a Pourbaix diagram (r2SCAN+U, with tabulated energies of ions and oxides) predicts that BiNi2ScO6 in R3 (pH: 13) has an aqueous decomposition free energy ΔG_pbx at 1.23 V and pH 13 of 0.04 eV/atom, a proportion of atoms other than O and H forming aqueous or gaseous species at 1.23 V and pH 13 of 0.00 % and a PBR based on oxygen-containing solid products (pH 13, 1.23 V) of 1.2.